According to r2SCAN+rVV10, C18H26CuN4O4 (space group P-1) has a convex hull distance ΔE_hull of 159 meV atom⁻¹, an atomization energy per atom of 4.65 eV per atom and a ρ of 1.55 g cm⁻³.

According to r2SCAN, ThCr2Si2-type BaRu2As2 has a bulk resistivity at room temperature of 29.0 μΩ·cm. In experiments on BaRu2As2 (I4/mmm), the resistivity is 170 μΩ cm (polycrystal, 310 K, DC four-probe).

At the r2SCAN+rVV10 level, CsRbSnCl4 (space group I4mm, tetragonal) shows a VB1–VB2 splitting of 2.72 eV.

According to r2SCAN, Hf5ZrS8 (space group Pm, monoclinic) has a ρ of 7.75 g cm⁻³, a formation energy ΔE_cp relative to the most competing phases of 51 meV atom⁻¹, an atomization energy per atom of 6.08 eV per atom and a total DOS at the Fermi energy of 0.17 per eV per atom.

At the r2SCAN+rVV10 level, Ba5SrS6 (space group C2/m) (at 300 K) shows an a-axis lattice thermal conductivity of a single 100 nm grain of 2.6 W/m·K, a grain-interior phonon thermal conductivity parallel to b at 100 nm grain size of 2.4 W/m·K and a lattice thermal conductivity κ_L of an individual 100 nm crystallite along the c axis of 2.6 W/m·K.

At the r2SCAN+rVV10 with HSE06 band edges level, cubic TaC (100)/rhombohedral AlF3 (01-12) (remark: this method failed a lab check: a barrier's change between two metals on one substrate) shows a Schottky barrier to the conduction band of 1.31 eV and a Schottky barrier to the valence band of 9.43 eV.

At the HSE06 level, the (010) surface of AgNi2GaF8 (space group Cmmm) (10.1 Å film) shows a calculated bandgap energy of 3.36 eV.

At the PBEsol level, NbAu2 (space group Cmcm, orthorhombic) (remark: without LO-TO splitting) shows a highest optical phonon frequency at Γ of 199 cm-1.

At the r2SCAN level, Lu3Ge4 (space group Cmcm, orthorhombic) shows a ρ of 9.37 g cm⁻³, a formation energy ΔE_cp relative to the most competing phases of -13 meV atom⁻¹, an atomization energy per atom of 4.84 eV per atom and a total DOS at the Fermi energy of 0.25 per eV per atom.

At the PBEsol level, SrYAl3Ga (space group R3m, rhombohedral) shows a cell volume per atom of 20.9 Å3/atom.

At the r2SCAN with HSE06 band edges level, Sc vacancy in B-type Sc2O3 (space group C2/m) (site 4i at 0.19 0 0.14, in the growth that favours it most) (remark: further charges may be stable) shows a ΔE_f(q = -3) with the Fermi energy at the VBM of 8.86 eV.

At the r2SCAN+rVV10 level, tetragonal V8N (100) with an orthorhombic LaRh (010) overlayer shows a work of separation W_sep of 2.90 J/m², a closest atomic contact across the interface of 2.46 Å and an interfacial contact potential of -1.93 eV.